Task: estimate the DFT (r2SCAN) result for MnGe (manganese monogermanide) [No. 221] (keeping the MnSi lattice).
Answer: net magnetization 0.41 μB/atom
Measurements on unstrained MnGe (cubic B20 (FeSi type), P213) find a saturation moment per atom of 1 μB (ceramic, high-field magnetisation).

Q: What does DFT (r2SCAN) give for BaMnCO3F2 [P63/m] (spins alternating (0001) planes)?
A: The net magnetization is 0.00 μB/atom.

Q: What does DFT (r2SCAN) give for Nb3P [No. 82]?
A: The net magnetization is 0.00 μB/atom.

Task: estimate the DFT (r2SCAN) result for Nd2Mn3Cu9As7 [P-6] (remark: 4f moments left out; the magnetic order is undecided).
Answer: net magnetization 0.23 μB/atom

Q: What does DFT (r2SCAN) give for Fe6CSi2 [No. 189] (ferromagnetic)?
A: The net magnetization is 1.41 μB/atom.

Q: What does r2SCAN+rVV10 give for MgAl2Ge2 [P-3m1]?
A: The net magnetization is 0.00 μB/atom.

Task: estimate the r2SCAN+rVV10 result for Rb3U2PuS6 [No. 12].
Answer: net magnetization 0.92 μB/atom

Q: What does DFT (r2SCAN) give for ordered MnRh2Ga0.5Al0.5 [No. 123]?
A: The net magnetization is 0.00 μB/atom.

Q: What does r2SCAN+U give for LaYMo2O8 [I-4]?
A: The net magnetization is 0.00 μB/atom.

Q: What does HSE12 give for a Pt3Ni(110) slab [No. 47] (4.4 Å thick film)?
A: The net magnetization is 0.73 μB/atom.

Task: estimate the r2SCAN+rVV10 result for CsKP [P-3m1].
Answer: net magnetization 0.02 μB/atom

Q: What does DFT (r2SCAN) give for Ni14CuAs [No. 38]?
A: The net magnetization is 0.54 μB/atom.